Calculated properties

When Sn4Ge7Pb in P3m1 is calculated with PET-OMat-S (machine-learned potential) (remark: without LO-TO splitting), the highest zone-center phonon is 239 cm⁻¹.
When ZnMnLa2As2O2 in #115 is calculated with DFT-r2SCAN (remark: without LO-TO splitting), the highest zone-center phonon is 427 cm⁻¹.
When Zr2HfBa3O9 in #164 is calculated with DFT-r2SCAN (remark: without LO-TO splitting), the highest zone-center phonon is 787 cm⁻¹.
When SnLaSbO6 in #149 is calculated with DFT-PBEsol (remark: without LO-TO splitting), the highest zone-center phonon is 654 cm⁻¹.
When In4N3Sb in P3m1 is calculated with DFT-PBEsol (remark: without LO-TO splitting), the highest zone-center phonon is 582 cm⁻¹.
When Al4Ni in #166 (fixed AgAl4 cell) is calculated with DFT-PBEsol (remark: without LO-TO splitting), the highest zone-center phonon is 278 cm⁻¹.
When ordered MgS0.25Se0.75 in #160 is calculated with DFT-PBEsol (remark: without LO-TO splitting), the highest zone-center phonon is 364 cm⁻¹.
When Fe5Al3 in Cmmm is calculated with MEAM (force field) (remark: without LO-TO splitting), the highest zone-center phonon is 432 cm⁻¹.
We ran N12 on BiPbRb in #186 (remark: without LO-TO splitting) and found that its highest zone-center phonon is 114 cm⁻¹.
When Ag2RuSc3 in #123 is calculated with DFT-PBEsol (remark: without LO-TO splitting), the highest zone-center phonon is 292 cm⁻¹.
We ran r2SCAN+U on Pb2MnWO6 in Fm-3m (remark: has imaginary modes; without LO-TO splitting) and found that its highest zone-center phonon is 844 cm⁻¹.
When Cr2U in #227 is calculated with optPBE-vdW (remark: without LO-TO splitting), the highest zone-center phonon is 362 cm⁻¹.
We ran PET-OMAD-S (machine-learned potential) on InMgCa3 in #63 (remark: without LO-TO splitting) and found that its highest zone-center phonon is 205 cm⁻¹.
We ran DFT-HSE06 on open-framework Si (Si24) (applied [010]–[001] shear of +1.12%) (remark: without LO-TO splitting) and found that its highest zone-center phonon is 545 cm⁻¹. Experimentally, unstrained Si (diamond cubic, Fd-3m) has a highest zone-centre phonon of 520.4 cm⁻¹ (Raman spectroscopy).
We ran DFT-PBEsol on AuFeF6 in #148 ((10-10)-plane biaxial strain: +1.6%) (remark: without LO-TO splitting) and found that its highest zone-center phonon is 504 cm⁻¹.
When GaCo4CuSe8 in #216 is calculated with DFT-r2SCAN (remark: without LO-TO splitting), the highest zone-center phonon is 306 cm⁻¹.